Simulation summary

DFT (r2SCAN) predicts that a crystalline HfN electrode on amorphous HfO2 (remark: a learned potential made the glass; this method failed its lab check) has a gate electrode EWF of 4.953 eV.
HSE06+SOC gives holes in TeSe5 (C2) a (S²σ/τ)_max at room temperature of 37 ×10¹⁰ W/(m K² s), a (S²σ/τ)_max at T = 600 K of 74 ×10¹⁰ W/(m K² s) and a (S²σ/τ)_max at T = 900 K of 100 ×10¹⁰ W/(m K² s).
DFT (r2SCAN) gives Na6Hf2O7 (P-1) a lattice thermal conductivity along the most conductive direction at room temperature (BTE, r2SCAN) of 5.13 W/m·K.
DFT (r2SCAN) predicts that La2ScIr4Ga3 (P-4m2) has a worst-axis ρ0λ of 20.7 ×10⁻¹⁶ Ω m².
DFT (r2SCAN) gives Ba2Cu2GaF12 (P-1) a CBM effective mass of 30.00 m_e.
B3LYP gives NaI (Fm-3m) a shear modulus (isotropic average) of 8.14 GPa, an isotropic Young's modulus of 20.6 GPa, a ν (polycrystalline) of 0.263, an elastic stiffness coefficient c11 of 26.0 GPa, an elastic stiffness coefficient c12 of 8.7 GPa and an elastic stiffness coefficient c13 of 8.7 GPa. Experiment gives it a shear modulus of 8.59 GPa (NaCl structure, polycrystal, 298 K, Voigt-Reuss-Hill average of single-crystal constants, from single-crystal elastic constants), a Young's modulus of 22 GPa, a Poisson's ratio of 0.28 (single crystal, 300 K, isotropic average of handbook single-crystal elastic constants), a C11 of 30.3 GPa (295 K) and a C12 of 9.12 GPa (single crystal, 300 K).
hybrid DFT (HSE06) predicts that Mg_Sb in CsSbPo2 (P21/c) has a trap level Et − Ev (1+/1-) of 0.39 eV and a trap depth Ec − Et (1+/1-) of 0.36 eV.
r2SCAN+rVV10 gives a fcc Cu(111)/fcc Co(111) junction a work of separation per unit area of 4.19 J m-2, a closest atomic contact across the interface of 2.53 angstrom and a V_CPD of -0.190 eV.